{"formula": "Pb2B2O5", "sg": "P2_1/c, No. 14", "case": "(211) surface", "xc": "r2SCAN+rVV10", "remark": "perhaps lowered by a distortion", "surface formation energy [J/m^2]": 0.44}
{"formula": "barium tantalum oxide (BaTa8O12)", "sg": "R-3, No. 148", "xc": "r²SCAN", "net magnetic moment μ [μB per atom]": 0.00}
{"formula": "Co-Ir-Zn compound CoIrZn2", "sg": "I4/mmm, No. 139", "case": "double counting: fixed, bands: r2scan, kelvin: 600", "xc": "r2SCAN+DMFT at 600 K with a fixed double counting, paramagnetic", "computed paramagnetic-phase band gap from dynamical mean-field theory [eV]": 0.0, "largest long-time local moment (z component, paramagnetic DMFT) [μ_B]": 0.90, "largest DMFT instantaneous local moment m_inst along the spin quantisation axis [μ_B]": 1.52}
{"formula": "Ni2CuAl", "sg": "I4/mmm", "case": "+1% biaxial strain in the (001) plane", "xc": "r²SCAN", "cell parameter a [angstrom]": 3.771, "c lattice constant [angstrom]": 6.355, "theoretical density [g/cm^3]": 7.641, "average distance from each atom to its closest neighbor [angstrom]": 2.466, "shortest Al nearest-neighbour distance [angstrom]": 2.466, "largest Al–ligand distance in the first coordination shell [angstrom]": 2.666}
{"formula": "thallium lithium yttrium iodide (Tl2LiYI6)", "sg": "Fm-3m, No. 225", "xc": "N12", "wavenumber of the lowest-lying optical phonon at the Brillouin zone centre (negative if imaginary) [1/cm]": -34.28, "relative permittivity ε_r (electronic contribution, averaged over directions)": 4.814, "direction-averaged n(0)": 2.194, "extraordinary minus ordinary refractive index": 0.000}
{"formula": "Ga2AsPS6Se2", "sg": "P1, No. 1", "xc": "r²SCAN", "average distance between P and its 4 nearest neighbours [angstrom]": 2.096}
{"formula": "Y-Rh-Pt compound Y2RhPt", "sg": "Fm-3m, No. 225", "xc": "r²SCAN", "ħω_p (intraband, unscreened) [eV]": 6.34, "energy of the lowest plasmon mode [eV]": 10.72, "−ε′/ε″ (633 nm)": 0.63, "solar-weighted absorptance of an optically thick sample [%]": 37, "daylight transmission at 10 nm thickness [%]": 44, "average interband ε₂ between 800 and 2500 nm": 21}
{"formula": "Li3Ga(BO3)2", "sg": "P-1, No. 2", "case": "at 600 K", "xc": "r²SCAN", "median velocity of phonons carrying heat along the worst-conducting direction [km/s]": 1.9, "κ-weighted median phonon lifetime for transport along the least conductive direction [ps]": 4.3}
{"formula": "cobalt germanide (Co3Ge)", "sg": "P6_3/mmc, No. 194", "xc": "r2SCAN+rVV10", "computed bandgap energy [eV]": 0.00}
{"formula": "Tl3Pu2TiTe6", "sg": "C2/m", "xc": "r2SCAN+rVV10 shifted to the HSE06 gap", "RI (long-wavelength limit)": 3.24, "electronic contribution to the dielectric constant": 10.5, "589 nm refractive index": 3.32, "birefringence Δn at long wavelengths": 0.155, "Δn at 589 nm": 0.589, "direct absorption edge (α = 1 μm⁻¹) [eV]": 1.26}
{"formula": "SnS0.9Se0.1", "sg": "Pnma", "case": "random alloy", "xc": "HSE", "computed band gap in the presence of spin-orbit coupling [eV]": 1.14, "computed minimum direct band gap [eV]": 1.47, "computed E_g bowing factor [eV]": 0.00, "observed": "SnS0.9Se0.1 (alloy, orthorhombic, Pnma): smallest direct gap = 1.26 eV (film, UV-Vis transmission)"}
{"formula": "Y-Ga-Sn compound Y2Ga3Sn", "sg": "Pmm2, No. 25", "xc": "r²SCAN", "ħω_p (intraband, unscreened) [eV]": 4.29, "lowest of the three principal unscreened plasma energies [eV]": 3.76, "energy of the lowest plasmon mode [eV]": 14.02, "−ε′/ε″ (633 nm)": 0.02, "solar-weighted absorptance of an optically thick sample [%]": 46, "daylight transmission at 10 nm thickness [%]": 19}